Laboratory data

formula, source, unit cell volume
"CdO (cubic, Fm-3m, Z = 4)", measured, "103.7 Å³, or 12.96 Å³ per atom"
"EuLiSb (Pnma, 12 atoms per cell, single crystal, 200 K, single-crystal X-ray diffraction)", measured, "316.6 Å³, or 26.38 Å³ per atom"
"Tb5Pd2In4 (Pbam, Z = 2, 295 K, powder XRD)", measured, "530.2 Å³, or 24.10 Å³ per atom"
"HfGeTe (tetragonal, P4/nmm, Z = 2)", measured, "127.3 Å³, or 21.22 Å³ per atom"